Calculated properties

In5LaRh (P4/mmm) by r2SCAN => computed E_gap 0.00 eV [lab value: band gap = 0 eV (a metal, no gap)]
GaAlSTe2 (Cc) by PET-OMat-S (machine-learned potential) => Debye temperature (elastic) 203.1 K
BeCu2SiTe4 (Pmn21) by HSE06+D3 => average volume per atom 23.9 Å3/atom
glassy Si0.78B0.22O0.702N0.792 by r2SCAN+rVV10 (remark: a learned potential made the glass) => gravimetric density 2.576 g/cm3, modulus of elasticity in tension 147.702 GPa, ⟨CN_cation⟩ 3.749, bond length averaged over all bonds 1.649 Å, per-atom formation energy -1.801 eV/atom
CMgN2Zr2 (01-12) surface (P-3m1) by r2SCAN => work function φ 3.50 eV
Ba4Cd3Nd2Se10 (Cmc21) by HSE06 (remark: 4f levels left out) => computed E_gap 2.19 eV
B2NaO6RaSc (R-3) by HSE06 => computed Eg (direct) 5.35 eV, bandgap calculated with spin–orbit coupling (SOC) 5.35 eV, computed lowest direct bandgap including spin-orbit interaction 5.35 eV
BaBi2OSr3 (I4mm) by HSE06 + SOC => S (undoped, 600 K) 32 uV/K, S (undoped, 900 K) 13 uV/K
C5Ca4Co2Ni (C2/m) by r2SCAN => resistivity × MFP, worst axis 665 ×10⁻¹⁶ Ω m²
1:2 ordered perovskite barium magnesium niobium oxide by r2SCAN => average volume per atom 13.7 Å3/atom [lab value: volume = 13.64 Å³/atom (diffraction)]
CuNiSiSr (P-6m2) by SCAN+rVV10 (remark: doubtful: it includes the strain energy of another functional's geometry) => enthalpy of formation -0.40 eV/atom
BiAl3Te3 (R-3m) by r2SCAN+rVV10 => volumetric mass density 4.95 g/cm3, formation energy with respect to competing phases 29 meV atom⁻¹, E_coh 3.39 eV/atom
Sc4In (I4/mmm) by r2SCAN => reflectance (λ = 450 nm) 49 %, reflectance (λ = 550 nm) 47 %, reflectance (λ = 633 nm) 45 %, reflectance (λ = 650 nm) 45 %
GePt5Sn (P4/mmm) by r2SCAN => electric field gradient Vzz at Sn 0.62 ×10²¹ V/m², Sn-site field-gradient asymmetry parameter 0.00, electric field gradient Vzz at Ge 1.30 ×10²¹ V/m², Ge-site field-gradient asymmetry parameter 0.00, magnitude of the Ge quadrupole coupling constant 6.18 MHz, highest ν_NQR(Ge) 1.03 MHz
CaCo2In3 (Cmcm) by r2SCAN + SOC => spin magnetization μ₀M 0.30 T
CrMg3O6 (R3) by LDA+U => computed Eg^dir 1.131 eV